r2SCAN+U ΔSCF, scaled to measurement gives strontium thioaluminate (SrAl2S4) (C2/c) an estimated energy of Ce³⁺'s lowest 4f-5d absorption of 3.02 eV.
PBEsol ΔSCF, scaled to measurement predicts that M-gadolinium orthotantalate has an estimated energy of Ce³⁺'s lowest 4f-5d absorption of 3.15 eV.
PBEsol ΔSCF, scaled to measurement predicts that Al3BaLiN4 (P4_2/m) has an estimated energy of Ce³⁺'s lowest 4f-5d absorption of 2.28 eV.